Calculated properties

| crystal | symmetry | case | theory | remark | calculated VBM–CBM gap [eV] | expt. |
|---|---|---|---|---|---|---|
| Li5RuO5 | C2/m | - | r2SCAN | - | 1.43 | - |
| La2LuSbO7 | Imma | - | HSE06 | - | 4.34 | - |
| Ca2CuZn4Ge3 | P-4m2 | - | HSE06 | - | 0.00 | - |
| CaCu4Sn | F-43m | - | mBEEF | - | 0.00 | - |
| Co4SnS8 | F-43m | - | HSE06 | - | 1.44 | - |
| rocksalt TlCl | - | - | r2SCAN+rVV10 | - | 2.51 | TlCl (Pm-3m): band gap = 3.22 eV (indirect) |
| ThCuPO | P4/nmm | biaxial ε∥ = -2%, (110) plane | HSE06 | - | 0.00 | - |
| Li2HfTiRh2Sn2 | P-4m2 | - | HSE06 | - | 1.63 | - |
| NaTlSr2I6 | R3 | - | r2SCAN+rVV10 | - | 4.02 | - |
| Rb3SmV2O8 | P-3m1 | - | r2SCAN | 4f levels left out | 3.81 | - |
| PbSnO3 | R-3 | - | HSEsol+SOC | - | 4.15 | PbSnO3 (Fd-3m): band gap = 2.8 eV (powder, UV-vis diffuse reflectance) |
| Nb4V2Mo3 | P-3m1 | - | r2SCAN+SOC | - | 0.00 | - |
| InNbS2 | P63/mmc | - | HSE06 | - | 0.00 | - |
| MoCl2 | Cmce | - | HSE06 | - | 3.58 | - |
| InAlO3 | R3m | - | HSE06 | - | 3.91 | - |
| InGa5P5Sb | P3m1 | +2.4% biaxial strain parallel to (0001), zero out-of-plane strain | HSE06 | - | 0.37 | - |
| Sc0.25Y0.75VO4 | I41/a | statistically disordered mixed crystal | HSE06 | - | 4.35 | - |
| AlNS2Cl6 | P21/m | - | HSE06 | - | 2.83 | - |
| 4H-SiC | - | - | HSE06 with spin-orbit coupling | - | 3.14 | band gap = 3.3 eV (4H, indirect) |
| Y2Ir5SnSi2 | P4/mbm | - | r2SCAN | - | 0.00 | - |
| Cs3Cr2O8H | C2/m | - | HSE06 | - | 4.37 | - |
| Mg2HgZn5Se8 | P3m1 | uniaxial strain ∥ [11-20]: +1.5% | HSE06 | - | 1.48 | - |
| Rb3Mn2F7 | I4/mmm | - | HSE06 | - | 5.17 | - |
| Ba3SrSn2S8 | C2 | - | HISS | - | 4.18 | - |